Simulation summary

| Formula | Space group | Method | Bulk modulus [GPa] | measured |
|---|---|---|---|---|
| tetragonal In3Rh4Ta | No. 123 | DFT (r2SCAN) | 171 | - |
| rhombohedral CrPdO2 | No. 166 | r2SCAN+U | 189 | - |
| Y2Pt8B | Amm2 | DFT (r2SCAN) | 184 | - |
| BiTcO5 | P-1 | r2SCAN+rVV10 | 34 | - |
| tetragonal Al2Ag2Ba | No. 139 | DFT (r2SCAN) | 49 | - |
| hexagonal Au2ScCaSi2 | No. 187 | DFT (r2SCAN) | 89 | - |
| monoclinic AgPt5Ba12 | No. 12 | r2SCAN+rVV10 | 15 | - |
| rhombohedral Hf2S3 | No. 148 | DFT (r2SCAN) | 88 | - |
| orthorhombic TiZr2N | No. 71 | DFT (r2SCAN) | 148 | - |
| monoclinic KC6OF5·2H2O | No. 15 | r2SCAN+rVV10 | 23 | - |
| monoclinic Ir2O5 | No. 15 | DFT (r2SCAN) | 191 | - |
| trigonal Ti3Se5S | No. 157 | rVV10 | 39 | - |
| rhombohedral Sb4S3 | No. 166 | r2SCAN+rVV10 | 35 | - |
| tetragonal Al4IrRh3 | No. 123 | MACE-MPA-0 (machine-learned potential) | 216 | - |
| cubic HgKBr3 | No. 221 | vdW-DF3-opt2 | 28 | - |
| cubic BiRbO3 | No. 227 | DFT (r2SCAN) | 92 | - |
| orthorhombic In5P4As | No. 44 | GFN1-xTB (tight binding) | 65 | - |
| orthorhombic Rh2Y2Si3 | No. 63 | DFT (r2SCAN) | 137 | - |
| rhombohedral GaPtMg2O6 | No. 146 | DFT (r2SCAN) | 191 | - |
| rhombohedral GaSiSe | No. 166 | r2SCAN+rVV10 | 40 | - |
| SmPdZn | P-62m | DFT (r2SCAN) | 92 | - |
| tetragonal Au2BaF8 | No. 97 | DFT (r2SCAN) | 27 | - |
| hexagonal Fe3LaGe2 | No. 194 | DFT (r2SCAN) | 103 | - |
| MoIr5 | Cmmm | hybrid DFT (HSE06) | 380 | - |
| double perovskite OsFeCa2O6 | - | r2SCAN+U | 180 | - |
| monoclinic SbNSe | No. 14 | r2SCAN+rVV10 | 8 | - |
| tetragonal Pd9Fe2Mg | No. 123 | DFT (r2SCAN) | 168 | - |
| PtTi3S8 | R-3m | r2SCAN+rVV10 | 38 | - |
| rhombohedral MnNi3O6 | No. 146 | r2SCAN+U | 211 | - |
| rhombohedral Si3N4 | No. 148 | DFT (r2SCAN) | 244 | Si3N4 (P63/m): bulk modulus = 270 GPa (equation of state) |
| CdMg2Zn2S2Te3 | Cm | DFT-PBEsol | 49 | - |
| tetragonal CoFeTaSc | No. 99 | DFT (r2SCAN) | 141 | - |